Calculated properties

RaCdBiP [P4/nmm] | r2SCAN+rVV10 | crystal density 7.82 g/cm^3 | formation energy with respect to competing phases 28 meV/atom | cohesive energy of the solid 2.94 eV per atom | Fermi-level density of states 0.10 per eV per atom
AgAu2 [I4/mcm, no. 140] | WC | density of states within about 0.2 eV of the Fermi energy 0.304 states/eV per atom
ZnGeN2 [R-3m] | PET-OMAD-S (machine-learned potential) (remark: without LO-TO splitting) | highest-frequency Γ mode without LO–TO splitting 618 cm-1; vs measured: ZnGeN2 (Pna21): highest zone-centre phonon = 785.9 cm⁻¹ (single crystal, polarized micro-Raman)
TaMo5 [P2/m, no. 10], +3% strain along [010], no Poisson relaxation | PBE | calculated energy band gap 0.00 eV
Rb4Cu2Fe4O9 [P-1, no. 2] | r2SCAN+rVV10 | crystal density 4.21 g/cm^3 | cohesive energy of the solid 4.55 eV per atom
Cd2SSe [P-4m2], -1.6% biaxial strain in the (001) plane | PBEsol | m_h* (harmonic average over directions) 0.181 m_e | G_H 15.75 GPa | Young's modulus (Voigt–Reuss–Hill average) 43.39 GPa | stiffness matrix element C11 84.97 GPa | stiffness matrix element C12 36.72 GPa
L12 TaRh3 [Pm-3m, no. 221] | PBEsol | bulk modulus 294 GPa
rock salt HfC, at a pressure of 16 GPa | PBE (remark: without LO-TO splitting) | highest-frequency Γ mode without LO–TO splitting 482 cm-1
ordered Ge0.125Si0.875 [R3m, no. 160], +1% (0001) biaxial strain | Tersoff (force field) | volume 20.6 Å3/atom
ZrWC [P3m1] | PBEsol | bulk modulus 231 GPa
BeZnH4 [C2221] | G0W0 with spin-orbit coupling | calculated energy band gap 6.58 eV
K4Zn3In2Sb3 [P3m1, no. 156] | r2SCAN+rVV10 | shear modulus μ 15 GPa | Young's modulus E 39 GPa